| Crystal | Symmetry | Theory | Theoretical band gap [eV] | lab value |
|---|---|---|---|---|
| W₂IrNi | Pmmm, no. 47 | PBEsol+DMFT | 0.00 | - |
| SrNi₂As₂ | I4/mmm, no. 139 | HSE06 | 0.00 | band gap 0 eV (a metal, no gap) |
| Rh₂SbTe₂ | P6₃/mmc, no. 194 | HSE06 | 0.00 | - |
| Sr₂CdCu | R3m, no. 160 | HSE06 | 0.00 | - |
| La7AgMn8O23 | Amm2 | HSE06 | 0.00 | - |
| CaZnGa₃ | I4̄m2, no. 119 | HSE06 | 0.00 | - |
| Li₂SOH₂ | Pmn2₁, no. 31 | HSE06 | 4.58 | - |
| Hf₄TiVN₄ | Cm, no. 8 | v2-sregTM | 0.00 | - |